Formula, Symmetry, Case, Functional, Remark, Result, experiment
AgIn, P-3m1, -, GGA-PBEsol, -, frequency of the lowest Γ-point optical mode (negative values denote imaginary frequencies) 35.39 cm⁻¹, -
Ta, Im-3m, -, PET-OMAD-S (machine-learned potential), -, bulk elastic modulus 177 GPa, "bulk modulus 194 GPa (bcc, isothermal, Birch-Murnaghan fit, static compression)"
LiSbTe2, Fd-3m, -, r²SCAN, -, net magnetic moment μ 0.00 μB/atom, -
SrAgSb, P6_3/mmc, "temperature: 600, bands: hse06, carriers: electrons, doping: 19", derived from strained cells' stresses (r²SCAN), -, longitudinal sound velocity 3.8 km/s, -
pyrite iron disulphide, Pa-3, -, GGA-PBE, -, "calculated direct gap E_g,dir 0.445 eV", -
Y3Cu4Si4, Immm, -, GGA-PBE, -, bulk elastic modulus 108 GPa, -
YHCl, P4/nmm, -, r²SCAN+rVV10, -, lowest principal plasma energy 0.30 eV; flat-surface solar absorptance 67 %; −ε′/ε″ (633 nm) 0.00; reflectance (633 nm) 39 %, -
c-boron nitride, -, +1.5% biaxial strain in the (001) plane, HSE06@PBE, -, "calculated direct gap E_g,dir 10.26 eV", "BN (hexagonal (layered), P63/mmc): smallest direct gap 6.42 eV (film, 300 K, photocurrent excitation spectroscopy)"
Mn2FePt4Ga, I4/mmm, transition: Néel, "PBE force theorem, Monte Carlo", -, Néel temperature T_N from force-theorem exchange parameters 833 K, -
PdCr2O4, I4_1/amd, -, r²SCAN+U, -, maximum atomic magnetic moment μ_max 2.40 μB; magnetisation μ_0M 0.60 T; abs(P(E_F)) 100 %, -
B2AsN, P-4m2, -, GFN1-xTB (tight binding), -, "E_mix (ref. BN and BAs, both F-43m) 631.8 meV atom⁻¹", -
Rb2MnVO4, I-4, -, r²SCAN, -, density 4.15 g/cm^3; energy above the convex hull of competing phases 73 meV atom⁻¹; cohesive energy 4.77 eV atom⁻¹, -
Cu2CdGeO4, C222, element: Cu, "r²SCAN, harmonic", relaxed again to a b axis 10% shorter than its try's, lowest zone-center optical phonon frequency from r2SCAN (imaginary modes shown as negative) 48 cm⁻¹; r2SCAN wavenumber of the highest optical mode at Γ excluding the non-analytical term 785 cm⁻¹; lowest r2SCAN phonon frequency at zone-boundary points q = G/2 (negative if imaginary) 22 cm⁻¹; r2SCAN most negative phonon frequency (0 if no imaginary modes) 0 cm⁻¹; highest phonon frequency calculated with r2SCAN 821 cm⁻¹; mean vibrational frequency from the r²SCAN functional 324 cm⁻¹, -
BiIn2, Fm-3m, -, LDA, -, V/N 32.6 Å3/atom, -
Tl4SnSe3S, P-1, -, r²SCAN+rVV10, -, density 7.28 g/cm^3; energy above the convex hull of competing phases 10 meV atom⁻¹; cohesive energy 3.15 eV atom⁻¹, -
SrP2, P2_1/c, -, r²SCAN, -, net magnetic moment μ 0.00 μB/atom, -
CsNO2 (cesium nitrite), Amm2, -, r²SCAN+rVV10, -, V/N 19.6 Å3/atom, -
GeSb2Se4, R3m, "freestanding sheet, 1 layer", LDA, -, cleavage energy E_cl 0.35 J m-2, -
NaMo3Se3, P6_3/m, "Sr-on-Na substitution, 1 in 4", GGA-PBE, -, calculated energy of the lowest unoccupied state relative to the highest occupied state 0.000 eV, -
NaInSe2, R-3m, -, LDA, doubtful: it includes the strain energy of another functional's geometry, E_f -0.81 eV atom⁻¹, -
HgTiO3, C2/m, "temperature: 300, doping: 20", scattering in proportion to the density of states in r²SCAN with spin-orbit coupling, -, thermopower at room temperature for electron doping of 10²⁰ cm⁻³ in the DOS scattering model -110 μV/K; Seebeck coefficient at room temperature and a hole concentration of 10²⁰ cm⁻³ (scattering rate proportional to the DOS) 304 μV/K, -
CdInAsS, R3m, -, r²SCAN, -, E_f -0.58 eV atom⁻¹, -
rock-salt neptunium monophosphide, -, -, r²SCAN+rVV10, -, net magnetic moment μ 1.93 μB/atom, -
Sr2Cu3As4, P-4m2, -, r²SCAN, -, density 6.09 g/cm^3; energy above the convex hull of competing phases 13 meV atom⁻¹; cohesive energy 3.62 eV atom⁻¹; density of states at the Fermi level 0.18 per eV per atom, -